BiNi₂BP₂O₁₀ (P2₁/m, monoclinic)
functional: r2SCAN+U
hydrostatic pressure coefficient of the energy gap: 12.1 meV/GPa
theoretical dE_g/d ln V: -1.46 eV
theoretical direct-gap volume deformation potential a_V: -1.58 eV
fractional change in magnetic moment per fractional change in volume: 0.00
modulus of hydrostatic compression: 121 GPa

RhSi₃As₂ (P1, triclinic)
functional: r²SCAN
hydrostatic pressure coefficient of the energy gap: 28.3 meV/GPa
theoretical dE_g/d ln V: -3.17 eV
theoretical direct-gap volume deformation potential a_V: -2.22 eV
modulus of hydrostatic compression: 112 GPa

MnPO4 (C2/c)
functional: r2SCAN+U
hydrostatic pressure coefficient of the energy gap: -22.0 meV/GPa
theoretical dE_g/d ln V: 1.65 eV
fractional change in magnetic moment per fractional change in volume: 0.11
modulus of hydrostatic compression: 75.3 GPa

Fe(N2H5)2(SO4)2 (P-1)
functional: r2SCAN+U+rVV10
hydrostatic pressure coefficient of the energy gap: -16.9 meV/GPa
theoretical dE_g/d ln V: 0.70 eV
theoretical direct-gap volume deformation potential a_V: 0.69 eV
fractional change in magnetic moment per fractional change in volume: 0.01
modulus of hydrostatic compression: 41.4 GPa

CuIn₅Se₈ (P-42m, tetragonal)
functional: r2SCAN+rVV10
hydrostatic pressure coefficient of the energy gap: 36.8 meV/GPa
theoretical dE_g/d ln V: -1.36 eV
theoretical direct-gap volume deformation potential a_V: -1.36 eV
modulus of hydrostatic compression: 36.9 GPa

LiYbAlF₆ (P-31c, trigonal)
functional: r²SCAN
hydrostatic pressure coefficient of the energy gap: 14.8 meV/GPa
theoretical dE_g/d ln V: -1.10 eV
theoretical direct-gap volume deformation potential a_V: -1.14 eV
modulus of hydrostatic compression: 74.2 GPa

MgH2 (Pbca)
functional: r²SCAN
hydrostatic pressure coefficient of the energy gap: 38.8 meV/GPa
theoretical dE_g/d ln V: -2.09 eV
theoretical direct-gap volume deformation potential a_V: -2.09 eV
modulus of hydrostatic compression: 53.9 GPa
experimental value: bulk modulus = 49.8 GPa (AuSn2 type)

NaSrAs (P-62m, hexagonal)
functional: r2SCAN+rVV10
hydrostatic pressure coefficient of the energy gap: 95.0 meV/GPa
theoretical dE_g/d ln V: -3.67 eV
theoretical direct-gap volume deformation potential a_V: -3.67 eV
modulus of hydrostatic compression: 38.6 GPa

Li₂O₂ (Cmce, orthorhombic)
functional: r²SCAN
hydrostatic pressure coefficient of the energy gap: 37.7 meV/GPa
theoretical dE_g/d ln V: -2.34 eV
theoretical direct-gap volume deformation potential a_V: -1.80 eV
modulus of hydrostatic compression: 62.1 GPa
experimental value: Li2O2 (P63/mmc): bulk modulus = 94.77 GPa (powder, synchrotron XRD in a diamond anvil cell to 57 GPa)

Ba₆Bi₄O (P4/mnc, tetragonal)
functional: r2SCAN+rVV10
hydrostatic pressure coefficient of the energy gap: -23.9 meV/GPa
theoretical dE_g/d ln V: 0.68 eV
theoretical direct-gap volume deformation potential a_V: 0.66 eV
fractional change in magnetic moment per fractional change in volume: 0.58
modulus of hydrostatic compression: 28.6 GPa

ZnFeSnO4 (Imma)
functional: r2SCAN+U
hydrostatic pressure coefficient of the energy gap: 18.3 meV/GPa
theoretical dE_g/d ln V: -2.89 eV
theoretical direct-gap volume deformation potential a_V: -2.79 eV
fractional change in magnetic moment per fractional change in volume: 0.07
modulus of hydrostatic compression: 158 GPa

MgCo₂SbO₆ (R3, rhombohedral)
functional: r2SCAN+U
hydrostatic pressure coefficient of the energy gap: 1.7 meV/GPa
theoretical dE_g/d ln V: -0.30 eV
theoretical direct-gap volume deformation potential a_V: 0.01 eV
fractional change in magnetic moment per fractional change in volume: 0.96
modulus of hydrostatic compression: 175 GPa